Calculated properties

| compound | space group | system | method | remark | result | experiment |
|---|---|---|---|---|---|---|
| intermetallic Mg4RhPd2Ag | R-3m | - | SevenNet-0 (machine-learned potential) | - | Voigt–Reuss–Hill shear modulus 23.25 GPa; Young's modulus E in the Hill approximation 64.33 GPa; elastic constant C11 133.0 GPa; elastic constant C12 75.38 GPa; elastic constant C13 64.75 GPa; elastic constant C33 152.2 GPa | - |
| Sr3Cr2Ge3O12 garnet | - | - | r²SCAN+U | - | hull distance 0.0 meV/atom; density ρ 5.19 g/cm³ | - |
| CsAuCdSe2 (cesium gold cadmium selenide) | Cmme | +0.75% biaxial strain in the (001) plane | DFT-r2SCAN | - | lowest optical-branch frequency at the BZ center (negative for an imaginary mode) 28.34 1/cm; mean electronic dielectric constant ε_∞ 5.074; static refractive index n(0) averaged over directions 2.253 | - |
| CoIrAsO6 | P-31c | - | r²SCAN+U | - | average phonon frequency ⟨ω⟩ 393 1/cm; T_D derived from the average phonon frequency 754 K; widest phononic band gap 44 1/cm; zero-point energy 73.1 meV/atom; constant-volume specific heat (Cv, 298 K) 0.388 J/g·K | - |
| BaCa2MgTe4 (barium calcium magnesium telluride) | Cmcm | - | r²SCAN+rVV10 | - | Pugh's ratio B/G 2.40; compressional wave velocity 3.49 km s⁻¹; transverse speed of sound 1.81 km s⁻¹; average elastic wave velocity v_m 2.02 km s⁻¹; Debye temperature θ_D 185 K; minimum phonon thermal conductivity 0.37 W/mK | - |
| intermetallic Sc6AgIn3 | P2_1/m | - | DFT-r2SCAN | - | n(Sc 3d) per atom summed over filled states 1.8; scandium 3d band centre (filled states only, Fermi level at zero) -1.30 eV; n(Ag 4d) per atom summed over filled states 9.7; silver 4d band centre (filled states only, Fermi level at zero) -5.21 eV; n(In 5s) per atom summed over filled states 1.2; indium 5s band centre (filled states only, Fermi level at zero) -5.90 eV | - |
| NbBO4 | I4_1/amd | - | TASK | - | computed band gap 3.54 eV | - |
| ordered Mg0.5Hg0.5Se | Pmn2_1 | conduction electrons | r²SCAN+SOC | - | peak τ-scaled power factor σS²/τ at room temperature 1.4 ×10¹⁰ W/(m K² s); peak τ-scaled power factor σS²/τ at 600 K 3.8 ×10¹⁰ W/(m K² s); peak τ-scaled power factor σS²/τ at 900 K 6.8 ×10¹⁰ W/(m K² s) | - |
| Hf3TaNi4 | P4/mmm | - | AM05 | - | DOS within ~0.2 eV of E_F 1.007 states/eV per atom | - |
| ordered Sn0.25Ge0.75S0.5Se0.5 | R3m | -1.5% biaxial strain in the (0001) plane, other dimensions held | DFT-r2SCAN | doubtful: it relaxed to a cell whose proportions differ from the given one's by over 8% | lowest optical-branch frequency at the BZ center (negative for an imaginary mode) 42.26 1/cm | - |
| K2CoNpO6 (potassium cobalt neptunium oxide) | I4/mmm | - | r²SCAN+U | - | mean net atomic charge of K from Bader analysis 0.87 e; mean net atomic charge of Co from Bader analysis 1.68 e; mean net atomic charge of Np from Bader analysis 2.83 e; mean net atomic charge of O from Bader analysis -1.04 e | - |
| Sr2LuInTe4 | P2/m | on the lattice of Sr2LaInTe4 | B1WC | - | computed minimum direct energy gap 1.415 eV | - |
| Rb2NpF7 | C2/c | - | r²SCAN+U | - | hull distance 0.0 meV/atom; density ρ 5.53 g/cm³ | - |
| ThCr2Si2-type LaCo2Si2 | - | - | r²SCAN+DMFT at 600 K with a fixed double counting | - | magnetic-ion contribution to the states at the poorer edge of the DMFT gap (0 if there is no gap or a wide band sets it) 0.00 % | - |
| intermetallic Y6NiAl2 | P-62m | - | DFT-r2SCAN | - | position of the reflectivity dip 620 nm; reflectance at the dip minimum 45 % | - |
| Tl4NpSe4 (thallium neptunium selenide) | C2/m | - | r²SCAN+rVV10 | - | density of states effective mass for electrons 6.2 m0; N_C (300 K) 3.9e+20 cm⁻³; gap to the next-higher conduction band in the same spin channel 0.01 eV; energy offset to the CBM of the other spin channel 0.70 eV; hole effective mass m_h* 0.69 m0; hole DOS mass m_dh 0.51 m0 | - |
| intermetallic VMnRuCo (110) | F-43m | 4.1 Å film | DFT-PBEsol | doubtful | γ_surf 2.59 J/m2 | - |
| intermetallic NbCrCo2 | P4/mmm | - | DFT-r2SCAN | - | computed band gap 0.00 eV | - |
| parakeldyshite (Na2ZrSi2O7) | P-1 | conduction electrons | HSE06+SOC | - | peak τ-scaled power factor σS²/τ at room temperature 3.1 ×10¹⁰ W/(m K² s); peak τ-scaled power factor σS²/τ at 600 K 5.9 ×10¹⁰ W/(m K² s); peak τ-scaled power factor σS²/τ at 900 K 7.1 ×10¹⁰ W/(m K² s) | - |
| LaRh2Si2P | I4/mmm | - | DFT-HSE06 | - | bulk modulus 118 GPa | - |
| Rb2V2WTeO12 | C2 | - | r²SCAN+U | - | density ρ 5.00 g/cm³; formation energy with respect to competing phases 1 meV/atom | - |
| Sr4PbTe5 (strontium lead telluride) | I4/mmm | - | r²SCAN+rVV10 | - | ∂E_g/∂p -19.0 meV/GPa; computed band gap volume deformation potential 0.72 eV; computed logarithmic volume derivative of the minimum direct bandgap 0.72 eV; bulk modulus of elasticity 38.0 GPa | - |
| perovskite YScO3 (110)/ilmenite-type CaSnO3 (0001) interface | - | - | r²SCAN+rVV10 | - | W_sep 1.65 J/m2; smallest cross-interface atomic separation 2.22 Å; interface dipole (ID) 1.31 eV | - |
| ordered Hf0.5Ti0.5WSi2 | Pm | Sb_Si defect (site 1 of 4), 1 in 16 | DFT (LDA) | doubtful: it includes the strain energy of another functional's geometry | energy of substitution 2.59 eV | - |
| C5H16N2O10P2 | P-1 | at 2 GPa | CHGNet 0.3.0+D3(BJ) (machine-learned potential) | - | volume per atom 8.0 Å^3/atom | C5H16N2O10P2 (P-1) at ambient pressure: volume 8.76 Å³/atom (193 K, diffraction) |
| PbTaF7 (lead tantalum fluoride) | P2_1/m | - | DFT-r2SCAN | - | Fröhlich α (holes) 12.3; mean LO phonon frequency ω_LO 36 meV | - |
| Na6FeF8 | Immm | - | r²SCAN+U | - | on-site magnetic moment m_Fe 3.48 μB | - |
| HfV2 | P63/mmc | - | DFT-r2SCAN | - | principal EFG component V_zz at the Hf site 5.52 ×10²¹ V/m²; asymmetry parameter η of the Hf EFG tensor 0.45; unsigned quadrupole coupling constant (QCC) of Hf 450 MHz; highest NQR transition frequency for Hf 94.3 MHz | - |
| V2Mo2Al | C2/m | - | DFT-r2SCAN | - | bulk modulus of elasticity 191 GPa | - |
| intermetallic LaNiRhZn | R3m | - | DFT-r2SCAN | - | n(Rh 4d) per atom summed over filled states 8.6; rhodium 4d band centre (filled states only, Fermi level at zero) -2.35 eV; n(Zn 3d) per atom summed over filled states 9.9; zinc 3d band centre (filled states only, Fermi level at zero) -7.17 eV | - |
| BeGa2SnAs4 (beryllium gallium tin arsenide) | I-42m | - | Kwant, on bands from HSE06 with spin-orbit coupling | - | J_peak (forward tunnelling) 1.2 log₁₀ of A/cm²; zero-bias tunneling resistance -3.1 log₁₀ of Ω cm²; tunnel current density J_tun at a reverse voltage of 0.3 V 3.8 log₁₀ of A/cm² | - |
| Ga2B4N3P3 | P3m1 | - | PET-MAD-S 1.6 (machine-learned potential) | doubtful: the cell is unstable against strain in DFT | elastic constant C11 221.2 GPa; elastic constant C12 127.2 GPa; elastic constant C13 4.86 GPa; elastic constant C33 79.44 GPa; elastic constant C44 -37.90 GPa | - |